Q: What does r²SCAN+rVV10 give for K2ZnCl4 in Pnma?
A: The formation energy is -2.0 eV per atom.

Task: estimate the r2SCAN result for C2Hf2NTa in P-3m1 (remark: without LO-TO splitting).
Answer: highest zone-center phonon 639 cm⁻¹

Task: estimate the r2SCAN result for Cs2S3Se2Sn2 in P-43m.
Answer: calculated least direct gap 2.12 eV

Q: What does PBEsol give for Pd3In4 in P4/mmm?
A: The resistivity at 300 K of a square wire 8 nm wide is 24.0 μΩ cm.

Task: estimate the HSE (32% exact exchange) result for the Sn impurity in Al26Ga20B2N48.
Answer: energy over the unstrained binaries 82 meV per cation

Q: What does PBEsol give for 3R-CuInO2 (remark: doubtful)?
A: The hole mass (harmonic mean over directions) is 3.515 m_e.

Q: What does r²SCAN+rVV10 give for O15Se7Sr in Pm?
A: The density is 4.37 g/cm³, the energy above competing phases is 55 meV/atom and the cohesive energy is 3.77 eV/atom.

Task: estimate the r²SCAN+U result for AuFeO6Pt2 in Cmmm.
Answer: volume 12 Å³ per atom

Task: estimate the PBEsol result for yttrium orthoaluminate (YAlO3) in R32 (-2% [0001] uniaxial strain) (remark: doubtful).
Answer: hole mass (harmonic mean over directions) 1.697 m_e

Task: estimate the r²SCAN+rVV10 result for CoTeCl in C2/m.
Answer: density 5.73 g/cm³, energy above competing phases 123 meV/atom and cohesive energy 3.45 eV/atom

Task: estimate the r²SCAN+rVV10 result for mercuric bromide (HgBr2) in I-42d.
Answer: density 6.17 g/cm³ and cohesive energy 1.73 eV/atom
When HgBr2 (Cmc21) is measured, the density is 6.05 g/cm³ (298 K) and the cohesive energy is 109.1 kcal/mol (298 K).

Q: What does r2SCAN give for rutile niobium dioxide?
A: The least plasma energy over polarisations is 3.07 eV and the share of sunlight that a flat surface absorbs is 56 %.

Q: What does r²SCAN+rVV10 give for SnTe4Zr in Cmc2_1?
A: The density is 6.23 g/cm³, the energy above competing phases is 5 meV/atom and the cohesive energy is 3.89 eV/atom.

Q: What does r2SCAN give for PaNiSi in P-3m1?
A: The shear modulus is 62 GPa and the Young's modulus is 163 GPa.

Q: What does HSE06 give for AlSbTeZn in R3m?
A: The calculated band gap is 2.0 eV.

Task: estimate the PBE result for CuDyGe in P6_3mc.
Answer: formation energy -0.7 eV per atom

Q: What does PW91 give for CMoW in Pmn2_1?
A: The density of states within about 0.2 eV of the Fermi level is 0.538 states/eV per atom.

Task: estimate the r2SCAN result for CaGa6Sr2 in P6/mmm.
Answer: share of sunlight that a flat surface absorbs 52 %, plasmonic quality −ε1/ε2 at 555 nm 0.25, reflectance at 555 nm 49 %, transmittance of daylight through a film 10 nm thick 39 %, contrast of the reflectance between polarisations at 555 nm 21 points and ratio of the second-greatest to the greatest of the three principal plasma energies 1

Task: estimate the r2SCAN result for KNPt2 in P4/mmm.
Answer: density 8.55 g/cm³, cohesive energy 4.16 eV/atom and states at Fermi level 0.61 per eV per atom

Q: What does optB88-vdW give for Ta3NbS8 in Pmm2 (remark: doubtful)?
A: The density of states within about 0.4 eV of the Fermi level is 0.638 states/eV per atom.

Q: What does r2SCAN give for MgCu2-type Fe2Y?
A: The magnetic moment is 1.2 μB per atom.
Experiment gives Fe2Y (Fd-3m) a saturation moment per atom of 1 μB (10 K, saturation magnetisation).

Q: What does r2SCAN give for IrNiSr in Imma?
A: The largest atomic moment is 0.30 μB, the magnetisation is 0.07 T, the size of the spin polarisation at Fermi level is 4 % and the lead of parallel spins over the best other order is 6 meV per magnetic atom.

Task: estimate the r2SCAN result for Al2As2GaSb in I-4m2.
Answer: volume 25 Å³ per atom

Task: estimate the LDA result for BeTe in F-43m.
Answer: volume 21 Å³ per atom